{"formula": "Co10Ge3O16 (R-3m, hexagonal axes, Z = 3, 295 K, diffraction)", "source": "experimental", "unit cell volume": "885.6 Å³, or 10.18 Å³ per atom"}
{"formula": "RbCl (NaCl structure, Fm-3m, Z = 4, 300 K)", "source": "experimental", "unit cell volume": "285 Å³, or 35.63 Å³ per atom"}
{"formula": "In3Mg (L1_2 (AuCu3 type), Pm-3m, 4 atoms per cell)", "source": "experimental", "unit cell volume": "97.34 Å³, or 24.33 Å³ per atom"}
{"formula": "Hf2Si (I4/mcm, 12 atoms per cell, polycrystal, X-ray powder diffraction)", "source": "experimental", "unit cell volume": "222.7 Å³, or 18.56 Å³ per atom"}